{"formula": "Ni₄LaCaGe₂", "sg": "P6̄m2", "xc": "r²SCAN", "Fermi-level DOS projected onto Ca 3d orbitals (per eV per Ca atom)": 0.24, "Fermi-level DOS projected onto La 5d orbitals (per eV per La atom)": 0.70, "Fermi-level DOS projected onto La 4f orbitals (per eV per La atom)": 0.060, "Fermi-level DOS projected onto Ni 3d orbitals (per eV per Ni atom)": 0.55, "Fermi-level DOS projected onto Ge 4s orbitals (per eV per Ge atom)": 0.023, "Fermi-level DOS projected onto Ge 4p orbitals (per eV per Ge atom)": 0.41}
{"formula": "cubic Laves phase Mn₂Tb", "xc": "r²SCAN", "total magnetic moment μ_tot excluding 4f electrons [μB per formula unit]": 0.00}
{"formula": "V9S8", "sg": "P1", "case": "at 600 K", "xc": "r²SCAN", "κ_L [W/(m·K)]": 4.0, "κ_lat without phonon-isotope scattering [W/(m·K)]": 4.0, "lattice contribution to the thermal conductivity with 100 nm grains [W/(m·K)]": 2.9, "lattice thermal diffusivity [mm²/s]": 1.6, "C_V [MJ/(m³ K)]": 2.43, "heat-capacity-weighted anharmonic linewidth (% of frequency)": 1.5}
{"formula": "NbTi₃Ge₂", "sg": "Pmm2", "xc": "r²SCAN", "mass density [g/cc]": 6.46, "E_hull (compound itself excluded from the hull) [meV atom⁻¹]": -4, "Fermi-level density of states [per eV per atom]": 0.32}
{"formula": "Mn₃F₈", "sg": "Cc", "xc": "r2SCAN+U+rVV10", "single-layer total magnetization [μB per formula unit]": 13, "monolayer thickness t (top to bottom atomic plane) [Å]": 2.19, "interlayer spacing in the crystal [Å]": 4.03, "d_min (interlayer, atom to atom) [Å]": 2.66}
{"formula": "NbCr₃Ag₂S₈", "sg": "C2", "xc": "r²SCAN", "E_above_hull [meV atom⁻¹]": 12, "cohesive energy [eV atom⁻¹]": 4.17, "mass density [g/cc]": 4.43}
{"formula": "MnCo5Ga4", "sg": "P4/mmm", "xc": "r²SCAN", "ΔE_f [eV atom⁻¹]": -0.20}
{"formula": "NiTl₂Cl₂F₂", "sg": "C2/m", "xc": "r2SCAN+U+rVV10", "mean Bader atomic volume of thallium [Å^3]": 28.3, "mean Bader atomic volume of nickel [Å^3]": 9.7, "mean Bader atomic volume of chlorine [Å^3]": 26.9, "mean Bader atomic volume of fluorine [Å^3]": 12.9}
{"formula": "SrFe₃C₄O₁₂", "sg": "R3", "xc": "r2SCAN+U", "paramagnetic Curie–Weiss temperature [K]": -8.2}
{"formula": "VCrMnS₄", "sg": "Cm", "xc": "r²SCAN", "largest magnetic moment from the spin density integrated over an atomic sphere [μ_B]": 3.68}
{"formula": "InGa3N4", "sg": "Cm", "case": "N vacancy, site 2a at 0.43 0 0.74", "xc": "DD-RSH-CAM", "remark": "further charges may be stable", "(+/0) level relative to the valence band maximum [eV]": 2.43, "(+/0) level's depth below the conduction band minimum [eV]": 0.02}
{"formula": "diamond cubic silicon", "sg": "Fd3̄m", "case": "nearest-neighbor Au_Si–Naᵢ pair", "xc": "r²SCAN", "binding energy E_b (energy cost of separating the pair) for Au_Si⁰ + Naᵢ⁺ → (Au_Si–Naᵢ)⁺ [eV]": 0.27, "binding energy E_b (energy cost of separating the pair) for Au_Si⁻ + Naᵢ⁺ → (Au_Si–Naᵢ)⁰ [eV]": 0.64}
{"formula": "strontium hafnate/KNb₀.₇₅Ta₀.₂₅O₃ heterostructure grown on SrHfO₃(001)", "xc": "a dielectric-dependent hybrid+SOC", "ΔE_v (SrHfO3 relative to KNb0.75Ta0.25O3) [eV]": -0.695, "calculated band gap of SrHfO₃ [eV]": 6.437, "calculated band gap of KNb0.75Ta0.25O3 [eV]": 2.838}
{"formula": "Co", "sg": "Fm-3m", "case": "-3% uniaxial strain along [001], other dimensions held", "xc": "r²SCAN", "DOS within ~0.2 eV of E_F [states/eV per atom]": 0.732, "mean Fermi velocity ⟨v_F⟩ [10⁵ m/s]": 5.173, "degree of spin polarisation around E_F [%]": -68.53, "maximum spin magnetic moment on a single atom [μ_B]": 1.959, "measured": "Co (cubic close-packed (fcc), nanocrystalline, Fm-3m): ordered moment = 1.8 μB (film, 21.6 nm, for Co, 300 K, SQUID magnetometry)"}
{"formula": "GaV₂N", "sg": "P6₃/mmc", "xc": "r²SCAN", "mean Bader atomic volume of vanadium [Å^3]": 9.7, "mean Bader atomic volume of gallium [Å^3]": 17.5, "mean Bader atomic volume of nitrogen [Å^3]": 9.7}
{"formula": "MnAgZnIn", "sg": "P4mm", "case": "-2.25% uniaxial strain along [110]", "xc": "HSE", "remark": "doubtful: it relaxed to a cell whose proportions differ from the given one's by over 8%", "calculated energy gap [eV]": 0.00}
{"formula": "InAg₂TlCl₆", "sg": "R3", "xc": "r2SCAN+SOC", "r²SCAN bandgap including SOC [eV]": 2.54}
{"formula": "Ca₂NF (calcium nitride fluoride)", "sg": "Fd3̄m", "case": "Mn_Ca, in the growth that favours it most", "xc": "r2SCAN with HSE06 band edges", "E_f(q = +3, E_F = E_VBM) [eV]": -2.37, "E_f(q = +2, E_F = E_VBM) [eV]": -2.36, "E_f(q = -1, E_F = E_VBM) [eV]": 2.41, "E_f(q = -2, E_F = E_VBM) [eV]": 4.86, "E_f(q = -3, E_F = E_VBM) [eV]": 7.79}
{"formula": "BiCa₂As", "sg": "P4/mmm", "xc": "r2SCAN+rVV10", "intraband plasma frequency [eV]": 6.25, "RMS Fermi velocity [×10⁵ m/s]": 10.1, "ρλ [×10⁻¹⁶ Ω m²]": 13.5, "ω_p,min [eV]": 2.25, "maximum plasma frequency [eV]": 7.49, "figure of merit ρλ along the optimal transport axis [×10⁻¹⁶ Ω m²]": 9.48}
{"formula": "Mn2(SO4)3", "sg": "R-3", "xc": "r2SCAN+U", "Mn c-axis RMS displacement at 298 K [Å]": 0.079, "u_rms,⊥c(Mn, 298 K) [Å]": 0.081, "S c-axis RMS displacement at 298 K [Å]": 0.079, "u_rms,⊥c(S, 298 K) [Å]": 0.082, "O c-axis RMS displacement at 298 K [Å]": 0.113, "u_rms,⊥c(O, 298 K) [Å]": 0.109}
{"formula": "InCuTeO₆", "sg": "P4₂nm", "xc": "r²SCAN", "shear modulus [GPa]": 82.1, "Young modulus [GPa]": 214, "Poisson's coefficient ν": 0.30, "mass density [g/cc]": 6.54, "bulk modulus B [GPa]": 178, "elastic anisotropy index Aᵁ": 1.5}
{"formula": "B₆O (boron suboxide)", "sg": "R3̄m", "xc": "HSE06+D3", "calculated lowest direct bandgap [eV]": 2.89}
{"formula": "Mo₅Ag₄O₁₇", "sg": "P1̄", "xc": "r2SCAN shifted to the HSE06 gap", "photon energy at which the direct absorption coefficient reaches 1 μm⁻¹ [eV]": 2.95, "calculated absorption onset relative to the band gap [eV]": 0.18, "photon energy at which the direct absorption coefficient reaches 10 μm⁻¹ [eV]": 3.36, "direct absorption coefficient at 589 nm [per μm]": 0.00, "ideal PCE at 0.5 μm absorber thickness (direct transitions only) [%]": 5.2}
{"formula": "UPb₂Tl₃Se₆", "sg": "C2/m", "xc": "r2SCAN+rVV10", "E_above_hull [meV atom⁻¹]": 0.0, "cohesive energy [eV atom⁻¹]": 3.80, "mass density [g/cc]": 8.03, "formation energy per atom including spin-orbit coupling [eV atom⁻¹]": -0.779}
{"formula": "Zr3Co2CuAl3", "sg": "P-62m", "xc": "r²SCAN", "remark": "metallic, and in good metals electrons carry most of the heat", "bulk-to-shear modulus ratio": 1.58, "speed of longitudinal sound waves [km/s]": 6.40, "shear-wave speed c_s [km/s]": 3.75, "v_m [km/s]": 4.16, "Debye temperature [K]": 491, "minimum phonon thermal conductivity [W/(m·K)]": 1.2}
{"formula": "Sc3Ru2Ir", "sg": "P4/mmm", "case": "on the lattice of Sc3Ru2Ni", "xc": "r2SCAN+rVV10", "DOS within ~0.2 eV of E_F [states/eV per atom]": 0.497}
{"formula": "VCl₅ (vanadium pentachloride)", "sg": "P1̄", "xc": "r2SCAN+rVV10 shifted to the HSE06 gap", "n_∞": 2.52, "electronic contribution to the dielectric constant": 6.36, "589 nm refractive index": 3.45, "birefringence in the long-wavelength limit": 0.335, "double refraction for 589 nm light": 0.920, "photon energy at which the direct absorption coefficient reaches 1 μm⁻¹ [eV]": 2.13}
{"formula": "Na7H5O", "sg": "Cmcm", "xc": "r²SCAN", "hole eff. mass (a direction) [m0]": 0.81}
{"formula": "Rh2FeSb", "sg": "I4/mmm", "xc": "r²SCAN", "real dielectric function ε_1(633 nm)": 7.0, "Im(ε) at 633 nm": 22}
{"formula": "Na5H13C4P2O16", "sg": "C2/c", "xc": "r²SCAN", "shear modulus [GPa]": 16, "Young modulus [GPa]": 43}
{"formula": "Ni₂CoTiGe₂", "sg": "P4mm", "xc": "LDA+SOC", "DOS within ~0.2 eV of E_F [states/eV per atom]": 1.268, "maximum spin magnetic moment on a single atom [μ_B]": 0.599, "maximum on-site orbital magnetic moment (absolute value) [μ_B]": 0.083}
{"formula": "TaSr₃P₃O", "sg": "Pnma", "xc": "r2SCAN+rVV10", "per-axis rms displacement of Sr atoms from equilibrium at 0 K [Å]": 0.043, "per-axis rms displacement of Ta atoms from equilibrium at 0 K [Å]": 0.031, "per-axis rms displacement of P atoms from equilibrium at 0 K [Å]": 0.053, "per-axis rms displacement of O atoms from equilibrium at 0 K [Å]": 0.056}